DFT results

| Crystal | Symmetry | Case | Method | Remark | Result | observed |
|---|---|---|---|---|---|---|
| Ga2SeS | P-3m1 | - | r2SCAN+rVV10 | - | volume per atom 23 Å3/atom | - |
| AgTl2Bi2 | Amm2 | - | r²SCAN | - | density 10.67 g/cc; formation energy with respect to competing phases 110 meV/atom; cohesive energy 2.23 eV atom⁻¹; electronic density of states at the Fermi level N(E_F) 0.46 per eV per atom | - |
| LiLuBeAs2 | P3m1 | - | r²SCAN | - | rigidity modulus 56.9 GPa; tensile modulus 136 GPa | - |
| calcite-type ScBO3 | R-3c | - | DD-r2SCANH | - | smallest vertical gap relative to the band gap E_g, both from DD-r2SCANH 0.00 eV | - |
| CaMgPt | Pnma | - | r²SCAN | - | ΔE_f -0.9 eV atom⁻¹ | - |
| Li3SbBr6 | C2/m | - | r2SCAN+rVV10 | - | volume per atom 26 Å3/atom | - |
| LiCa3N | R3m | - | GGA-PBEsol | - | ΔE_f -0.5 eV atom⁻¹ | - |
| TiBr2F | P42/mmc | - | r2SCAN+rVV10 | the magnetic order is undecided | net spin moment 0.2 Bohr magnetons per atom | - |
| HfTiH4 | P4/nmm | superlattice, 2/2 stacking | GGA-PBEsol | - | ΔE_f -0.6 eV atom⁻¹ | - |
| CdSnS2 | P-6m2 | - | PET-MAD-S 1.6 (machine-learned potential) | - | ΔE_f -0.5 eV atom⁻¹ | - |
| Tl2Cu2TiTe4 | C2/m | - | r2SCAN+rVV10 | - | largest site-resolved magnetic moment 0.27 μ_B; magnetisation μ_0M 0.00 T; Fermi-level spin polarization magnitude 0.0 %; lowest energy among non-FM spin configurations, referenced to FM -4.6 meV per magnetic atom | - |
| Hg2CdTe3 | R3m | - | r2SCAN+rVV10 | - | ΔE_f -0.3 eV atom⁻¹ | - |
| Na2PtS3 | C2/m | - | HSEsol | - | computed band gap E_g 2.0 eV | - |
| AlNbCP | P3m1 | - | GGA-PBEsol | - | density 4.269 g/cc; average nearest-neighbor distance 2.108 angstrom; cell length a 3.693 angstrom; c lattice constant 5.365 angstrom; mean bond length between the P site and its 4 nearest neighbours 2.361 angstrom | - |
| CsO | P63/mmc | - | revPBE+D3 | - | volume per atom 26 Å3/atom | CsO (Immm): volume = 26.11 Å³/atom (diffraction) |
| NaMg4(AsO4)3 | I-42d | - | r²SCAN | - | density 4.01 g/cc; formation energy with respect to competing phases -25 meV/atom; cohesive energy 4.75 eV atom⁻¹ | - |